Calculated properties

crystal	space group	system	method	remark	surface electron affinity (EA) [eV]	measured
monoclinic Na4GaI5(010) surface	C2/m	9.1 Å film	HISS	-	1.9	-
BaAsF	C2/m	(010) surface, 8.9 Å film	r2SCAN+rVV10	-	2.1	-
K2ZnCl4	Pna21	(010) surface, ending in K over 2 Cl, from the bulk band edges	r2SCAN+rVV10	-	1.5	-
hexagonal NaNd3GeS7(11-20) surface	P63	outermost layer a half layer of Na2Ge2S2, subsurface 2 S, from the bulk band edges	r²SCAN	4f levels left out	3.0	-
orthorhombic Ba3AlAs3(100) surface	Cmce	outermost layer 2 Ba, subsurface 2 As, from the bulk band edges	HSE	-	2.0	-
hexagonal RbPbIO6(10-12) surface	P6322	outermost layer O, subsurface O and 2 O, from the bulk band edges	r²SCAN	-	5.6	-
gamma-copper divanadate(001) surface	-	outermost layer Cu, subsurface O, from the bulk band edges	HSE	-	4.4	-
orthorhombic LiSr2NH2(001) surface	Pnma	outermost layer H (out of LiH), subsurface Li (out of LiH) and Sr, from the bulk band edges	r²SCAN	-	2.2	-
orthorhombic stannous selenide(011) surface	Pnma	outermost layer Sn, subsurface Se, from the bulk band edges	r2SCAN+rVV10	-	3.9	SnSe (orthorhombic (GeS-type, Pnma)): surface electron affinity 4.03 eV ((100) face, photoemission plus optical absorption)
MgRh2SnO6	R3	(0001) surface, ending in Sn over 3 O, from the bulk band edges	HSE	-	1.9	-
GdGaO3	Pnma	(001) surface, ending in O over 2 O and Gd, from the bulk band edges	r²SCAN	-	1.6	-
monoclinic disodium disilicate(001) surface	P21/c	outermost layer Na, subsurface NaO, from the bulk band edges	HSE	-	-0.3	-
Ba3CaSb2O9	C2/c	(100) surface, ending in 2 O over O, from the bulk band edges	r²SCAN	-	2.2	-
tetragonal dipotassium pentafluoroaluminate(100) surface	P4/mmm	outermost layer a half layer of K, subsurface 2 F, from the bulk band edges	HSE	-	-1.5	-
GeO	Pca21	sheet, 1 layer	LAK	-	2.4	-
BaCuScSeS2	Cmcm	(011) surface, ending in Cu over SeS, from the bulk band edges	HSE	-	3.9	-